Computed values

Compound & Space group & Case & Method & Result & experimental value \\
\hline
orthorhombic barium tin sulfide (BaSn$_{2}$S$_{4}$) & No. 62 & - & r²SCAN+rVV10 & E above hull 102 meV atom⁻¹; energy of cohesion 4.09 eV atom⁻¹; mass density 3.80 g/cm3; formation enthalpy with spin-orbit coupling -1.022 eV atom⁻¹ & - \\
cubic Ni-Fe-Sn compound Ni$_{2}$FeSn & No. 225 & double counting: fixed, bands: r2scan, kelvin: 600 & r²SCAN+DMFT at 600 K with a fixed double counting & magnetic-ion share of the DMFT DOS at the gap edge where that share is smaller (0 if gapless or if a wide band sets the gap) 0.00 %; mean long-time local moment on iron in dynamical mean-field theory 2.52 μ_B & - \\
hexagonal Y-Mg-In compound Y$_{5}$MgIn$_{3}$ & No. 193 & - & r²SCAN & number of 4d electrons per yttrium atom in filled states 2.1; normalized first moment of the occupied Y 4d projected density of states about E$_{F}$ -1.50 eV; number of 5s electrons per indium atom in filled states 1.2; normalized first moment of the occupied In 5s projected density of states about E$_{F}$ -5.68 eV; number of 5p electrons per indium atom in filled states 2.6; normalized first moment of the occupied In 5p projected density of states about E$_{F}$ -1.66 eV & - \\
orthorhombic rubidium thallium titanium oxide (RbTlTiO$_{3}$) & No. 63 & - & r²SCAN & conduction-band effective mass 2.10 m0 & - \\
tetragonal magnesium tantalate & No. 136 & magnesium vacancy (VMg) & r²SCAN with HSE06 band edges & number of singly occupied orbitals in the +3 charge state 1; number of singly occupied orbitals in the +2 charge state 0.00; number of singly occupied orbitals in the +1 charge state 1; number of singly occupied orbitals in the 0 charge state 0.00; number of singly occupied orbitals in the -2 charge state 0.00 & - \\
triclinic FeCuBr$_{2}$I$_{2}$ & No. 1 & ε$_{biax}$ = -1% in the (010) plane & HSE & magnetic moment 0.00 Bohr magnetons per atom & - \\
monoclinic copper(II) orthovanadate & No. 14 & - & r²SCAN & modulus of rigidity 44.2 GPa; Young's modulus of elasticity 112 GPa; transverse contraction ratio 0.27; mass density 4.68 g/cm3; bulk modulus −V(∂P/∂V) 57.5 GPa; A^U 2.2 & Cu3V2O8 (mcbirneyite, P-1): density 4.5 g/cm³ (calculated from X-ray cell); Cu3V2O8 (phase not stated): bulk modulus 52 GPa \\
trigonal rubidium lanthanum magnesium chloride (RbLaMgCl$_{6}$) & No. 163 & - & HSE & theoretical smallest direct gap 6.54 eV; bandgap calculated with spin–orbit coupling (SOC) 6.50 eV; theoretical minimum direct band gap with spin-orbit coupling 6.50 eV & - \\
HfS$_{2}$/WTeS vdW heterojunction & - & - & r²SCAN+rVV10 & binding energy E$_{b}$ 15.69 meV/Å²; interlayer distance d 3.335 Å; interlayer dipole step 0.019 eV & - \\
BaPd4SnAs2 & P4/mmm & - & r²SCAN & ρλ product along the least favorable axis 24.2 ×10⁻¹⁶ Ω m² & - \\
orthorhombic iron borate & No. 62 & - & r²SCAN+U & C$_{11}$ 256 GPa; C$_{12}$ 103 GPa; C$_{13}$ 134 GPa; C$_{22}$ 329 GPa; C$_{23}$ 162 GPa; C$_{33}$ 308 GPa & - \\
triclinic barium aluminum oxide (Ba$_{3}$Al$_{4}$O$_{9}$) & No. 2 & - & r²SCAN & average Ba vibrational frequency ω$_{av}$ 101 cm^-1; average Al vibrational frequency ω$_{av}$ 480 cm^-1; average O vibrational frequency ω$_{av}$ 443 cm^-1 & - \\
orthorhombic strontium stannate & No. 63 & uniaxial strain ∥ [100]: +1.6% & r²SCAN & volume 13.4 Å^3/atom & unstrained SrSnO3 (Pnma): volume 13.07 Å³/atom (diffraction) \\
Hf3Ti3Ge2Si & P-62m & (10-10) surface, 12.1 Å film & r²SCAN+SOC & surface energy γ 2.35 J/m^2 & - \\
orthorhombic cesium sodium tin fluoride (CsNaSnF$_{6}$) & No. 60 & - & r²SCAN shifted to the HSE06 gap & energy at which direct absorption first reaches 1 per micrometre 8.15 eV; theoretical absorption onset relative to the band gap 0.31 eV; energy at which direct absorption first reaches 10 per micrometre 8.56 eV; optical absorption coefficient for vertical transitions at a wavelength of 589 nm 0.00 per μm; maximum theoretical PV efficiency for a 0.5-micrometer-thick absorber (direct absorption only) 0.0 % & - \\
Y3Cu11Si4 & P63/mmc & - & r²SCAN & N_4d(E$_{F}$) of Y in states/(eV·Y atom) 0.64; N_3d(E$_{F}$) of Cu in states/(eV·Cu atom) 0.079; N_3p(E$_{F}$) of Si in states/(eV·Si atom) 0.30 & - \\
rhombohedral indium vanadium oxide (In$_{3}$VO$_{6}$) & No. 148 & (10$\bar{1}$1) face, top layer half a layer of O, then O and In & r²SCAN & WF 4.73 eV & - \\
monoclinic ordered Na$_{0.5}$Li$_{0.5}$AuF$_{4}$ & No. 12 & ε$_{biax}$ = +1.2% in the (001) plane & G0W0+BSE & lowest direct exciton binding energy 4.698 eV & - \\
tetragonal La-Pd-Ga-Al compound LaPdGa$_{2}$Al & No. 119 & - & r²SCAN & interband part of Im ε(ω) at a photon energy of 0.5 eV 49; interband part of Im ε(ω) at a photon energy of 0.75 eV 36; interband part of Im ε(ω) at a photon energy of 1 eV 27; interband part of Im ε(ω) at a photon energy of 1.25 eV 20; interband part of Im ε(ω) at a photon energy of 1.5 eV 19; interband part of Im ε(ω) at a photon energy of 2 eV 16 & - \\
tetragonal Ba-Pt-Ga-Sn compound Ba$_{2}$Pt$_{4}$GaSn$_{3}$ & No. 115 & - & r²SCAN & nearest-neighbour Pt–Ga distance 2.68 Å; nearest-neighbour Pt–Sn distance 2.68 Å; nearest-neighbour Ba–Ga distance 3.54 Å & - \\
orthorhombic zirconium copper carbide (Zr$_{4}$CuC$_{2}$) & No. 63 & - & r²SCAN & ħω_p 2.41 eV; root mean square (RMS) electron velocity on the Fermi surface 2.38 ×10⁵ m/s; resistivity–mean free path product (ρλ) 22.4 ×10⁻¹⁶ Ω m²; ω$_{p}$,min 1.83 eV; max. plasma freq. 3.23 eV; resistivity × MFP along the best axis 13.6 ×10⁻¹⁶ Ω m² & - \\
tetragonal La-Cu-Ga compound La$_{4}$CuGa$_{3}$ & No. 123 & - & r²SCAN & number of 4s electrons per gallium atom in filled states 1.2; normalized first moment of the occupied Ga 4s projected density of states about E$_{F}$ -5.82 eV; number of 4p electrons per gallium atom in filled states 1.9; normalized first moment of the occupied Ga 4p projected density of states about E$_{F}$ -1.35 eV & - \\
monoclinic dicobalt phosphide & No. 6 & - & r²SCAN & enthalpy of formation -0.40 eV atom⁻¹ & Co2P (Pnma): formation enthalpy -44.8 kcal/mol (298 K) \\
InAl5As3P3 & P3m1 & -3% biaxial strain in the (0001) plane & GGA-PBEsol & softest optical mode frequency at q = 0 (negative if unstable) 34.28 cm^-1 & - \\